DFT results

Crystal  Symmetry  System  Theory  Result  lab value
RhTiSbO6  P42nm  -  r2SCAN+U, quasi-harmonic to first order, at constant pressure, with the electrons' part, if any  r2SCAN+U isobaric heat capacity at 300 K 162.9 J/(mol K)  -
Pd5Au  C2/m, #12  -  r²SCAN  convex hull distance ΔE_hull 7 meV atom⁻¹; cohesive energy of the solid 4.02 eV per atom; DOS at E_F 1.21 per eV per atom; bare Sommerfeld coefficient 17.04 mJ/(mol K²); density ρ 13.12 g/cm³; formation energy E_f calculated with spin–orbit coupling (SOC) -0.037 eV per atom  -
HfTa2Fe3  P4/mmm, #123  -  PBEsol+DMFT  Sommerfeld coefficient γ 40.710 mJ/(mol K²)  -
La2GeSe  C2/c, #15  -  r2SCAN+rVV10  convex hull distance ΔE_hull 1 meV atom⁻¹; cohesive energy of the solid 5.49 eV per atom; DOS at E_F 0.16 per eV per atom; bare Sommerfeld coefficient 1.52 mJ/(mol K²); density ρ 6.02 g/cm³  -
Y5Se2S5  C2/m, #12  -  r²SCAN  convex hull distance ΔE_hull 24 meV atom⁻¹; cohesive energy of the solid 5.68 eV per atom; DOS at E_F 0.12 per eV per atom; bare Sommerfeld coefficient 3.5 mJ/(mol K²); density ρ 4.43 g/cm³  -
AgCuTl2Cl6  I4/mmm, #139  -  PBEsol+DMFT  Sommerfeld coefficient γ 6.14 mJ/(mol K²)  -
Ti3TaGe2C2  P3m1, #156  -  r²SCAN  convex hull distance ΔE_hull 6 meV atom⁻¹; cohesive energy of the solid 6.43 eV per atom; DOS at E_F 0.40 per eV per atom; bare Sommerfeld coefficient 7.60 mJ/(mol K²); density ρ 7.61 g/cm³; formation energy E_f calculated with spin–orbit coupling (SOC) -0.810 eV per atom  -
MoFe2AuN  P4/mmm  -  PBEsol+DMFT  Sommerfeld coefficient γ 64.05 mJ/(mol K²)  -
PtAsS4  C2/m, #12  -  r2SCAN+rVV10  convex hull distance ΔE_hull 74 meV atom⁻¹; cohesive energy of the solid 3.80 eV per atom; DOS at E_F 0.54 per eV per atom; bare Sommerfeld coefficient 7.62 mJ/(mol K²); density ρ 5.54 g/cm³; formation energy E_f calculated with spin–orbit coupling (SOC) -0.221 eV per atom  -
Ba12Sr3Mg  P4/mmm, #123  -  r²SCAN  convex hull distance ΔE_hull 46 meV atom⁻¹; cohesive energy of the solid 1.96 eV per atom; DOS at E_F 1.04 per eV per atom; bare Sommerfeld coefficient 39.0 mJ/(mol K²); density ρ 3.27 g/cm³  -
FeNi6Sb  P4/mmm  -  r²SCAN  convex hull distance ΔE_hull 36 meV atom⁻¹; cohesive energy of the solid 4.48 eV per atom; DOS at E_F 0.75 per eV per atom; bare Sommerfeld coefficient 14.16 mJ/(mol K²); density ρ 9.35 g/cm³; formation energy E_f calculated with spin–orbit coupling (SOC) -0.092 eV per atom  -
CoAl3O6  R3, #146  -  r2SCAN+U  vibrational entropy at 50 K 1 J/(mol K); vibrational entropy at 100 K 10 J/(mol K); vibrational entropy at 200 K 52 J/(mol K); vibrational entropy at 298 K 105 J/(mol K); vibrational entropy at 600 K 240 J/(mol K); vibrational entropy at 1000 K 358 J/(mol K)  -
Zr2AuZn  P4/mmm  -  r²SCAN  convex hull distance ΔE_hull 67 meV atom⁻¹; cohesive energy of the solid 4.46 eV per atom; DOS at E_F 0.88 per eV per atom; bare Sommerfeld coefficient 8.28 mJ/(mol K²); density ρ 9.74 g/cm³; formation energy E_f calculated with spin–orbit coupling (SOC) -0.410 eV per atom  -
Ca4Ag3Ga  Pmm2, #25  -  r²SCAN  convex hull distance ΔE_hull 23 meV atom⁻¹; cohesive energy of the solid 2.81 eV per atom; DOS at E_F 0.65 per eV per atom; bare Sommerfeld coefficient 12.24 mJ/(mol K²); density ρ 4.33 g/cm³  -
Sr2MnMoO6  I4/m  -  r2SCAN+U  constant-volume heat capacity at 50 K 36 J/(mol K); constant-volume heat capacity at 100 K 95 J/(mol K); constant-volume heat capacity at 200 K 168 J/(mol K); constant-volume heat capacity at 298 K 202 J/(mol K); constant-volume heat capacity at 600 K 235 J/(mol K); constant-volume heat capacity at 1000 K 244 J/(mol K)  -
β-Cu2HgI4  -  -  r2SCAN+rVV10  vibrational entropy at 50 K 84.0 J/(mol K); vibrational entropy at 100 K 172.9 J/(mol K); vibrational entropy at 200 K 283.5 J/(mol K); vibrational entropy at 298 K 351.4 J/(mol K); vibrational entropy at 600 K 471.8 J/(mol K); vibrational entropy at 1000 K 560.7 J/(mol K)  -
PtTe  R-3m, #166  -  Eliashberg theory (on r2SCAN's linear response, with PBEsol's spin-orbit correction)  Sommerfeld constant from r2SCAN with any spin-orbit coupling correction included 3.03 mJ/(mol K²); anisotropic Eliashberg Tc with the r2SCAN functional (incl. SOC correction, if any) 0.3 K; electron-phonon coupling strength 0.42; r2SCAN-based isotropic Migdal–Eliashberg critical temperature corrected for spin-orbit interaction where applicable 0.2 K; London magnetic penetration depth of the defect-free crystal (r2SCAN plus any SOC correction) 43 nm; coherence length ξ of the defect-free superconductor from r2SCAN, with any correction for spin-orbit interaction 3083 nm  Sommerfeld coefficient = 3 mJ/(mol K²) (from 0.63 to 2.3 K, from the heat capacity, on a single crystal)
NiGe(BO3)2  R-3  -  r2SCAN+U  constant-volume heat capacity at 50 K 8 J/(mol K); constant-volume heat capacity at 100 K 41 J/(mol K); constant-volume heat capacity at 200 K 106 J/(mol K); constant-volume heat capacity at 298 K 148 J/(mol K); constant-volume heat capacity at 600 K 208 J/(mol K); constant-volume heat capacity at 1000 K 232 J/(mol K)  -
Y2Ni2Al  Immm  -  PBEsol+DMFT  Sommerfeld coefficient γ 8.960 mJ/(mol K²)  -
HfNbAg  P4/nmm, #129  -  PBEsol+DMFT  Sommerfeld coefficient γ 6.210 mJ/(mol K²)  -
defect chalcopyrite HgIn2Te4  I-4, #82  -  a learned potential, harmonic, at constant volume, on a structure that the potential relaxed and DFT didn't  harmonic phonon heat capacity at 298 K calculated with a machine-learned potential 170.1 J/(mol K)  -
Rh4Si3P  Pm, #6  -  r²SCAN  convex hull distance ΔE_hull 0.0 meV atom⁻¹; cohesive energy of the solid 5.74 eV per atom; DOS at E_F 0.17 per eV per atom; bare Sommerfeld coefficient 3.12 mJ/(mol K²); density ρ 7.91 g/cm³  -
anti-NiAs-type RhB  -  -  PBEsol+DMFT  Sommerfeld coefficient γ 0.660 mJ/(mol K²)  -
LaPd4Al8  I4/mmm, #139  -  r²SCAN  convex hull distance ΔE_hull 37 meV atom⁻¹; cohesive energy of the solid 4.51 eV per atom; DOS at E_F 0.30 per eV per atom; bare Sommerfeld coefficient 9.2 mJ/(mol K²); density ρ 6.04 g/cm³  -
Na4NiTeO6  P-1, #2  -  r2SCAN+U  vibrational entropy at 50 K 11 J/(mol K); vibrational entropy at 100 K 50 J/(mol K); vibrational entropy at 200 K 148 J/(mol K); vibrational entropy at 298 K 234 J/(mol K); vibrational entropy at 600 K 418 J/(mol K); vibrational entropy at 1000 K 564 J/(mol K)  -
AgPdSe4  P2/c, #13  -  r²SCAN  convex hull distance ΔE_hull 55 meV atom⁻¹; cohesive energy of the solid 3.00 eV per atom; DOS at E_F 0.69 per eV per atom; bare Sommerfeld coefficient 9.84 mJ/(mol K²); density ρ 6.51 g/cm³  -
Sr2SeTe  R-3m  -  PBEsol  lowest ω_opt(Γ) (< 0 if imaginary) 97.49 cm^-1; mean coefficient of linear thermal expansion at T = 300 K 14.83 ppm/K; linear thermal expansivity normal to the c-axis at 300 K 15.41 ppm/K; linear thermal expansion coefficient parallel to the c axis at 300 K 13.67 ppm/K; Grüneisen γ(300 K) 1.446; C_P(T = 300 K) 99.36 J/(mol K)  -
cubic Laves phase CaNi2  -  -  r2SCAN, harmonic  r2SCAN ratio of the top to the bottom of the first phonon gap (1 if gapless) 1; zero-point energy E_ZP from r2SCAN phonons 31.8 meV atom⁻¹; vibrational entropy S_vib at 298 K (r2SCAN) 95.1 J/(mol K)  -
CsRb2PuBr5  Immm, #71  -  r2SCAN+rVV10  convex hull distance ΔE_hull 58 meV atom⁻¹; cohesive energy of the solid 3.40 eV per atom; DOS at E_F 0.12 per eV per atom; bare Sommerfeld coefficient 2.61 mJ/(mol K²); density ρ 4.19 g/cm³; formation energy E_f calculated with spin–orbit coupling (SOC) -1.854 eV per atom  -
(110)-oriented VCo3Ga2 surface  P4/mmm, #123  5.7 Å film  PBEsol+DMFT  Sommerfeld coefficient γ 43.608 mJ/(mol K²)  -
olivine-type LiMgAsO4  -  -  r²SCAN  constant-volume heat capacity at 50 K 12.6 J/(mol K); constant-volume heat capacity at 100 K 45.5 J/(mol K); constant-volume heat capacity at 200 K 98.0 J/(mol K); constant-volume heat capacity at 298 K 126.0 J/(mol K); constant-volume heat capacity at 600 K 158.2 J/(mol K); constant-volume heat capacity at 1000 K 168.0 J/(mol K)  -
Ti3Cu4  I4/mmm, #139  +1.2% biaxial strain in the (001) plane  PBEsol+DMFT  Sommerfeld coefficient γ 15.554 mJ/(mol K²)  -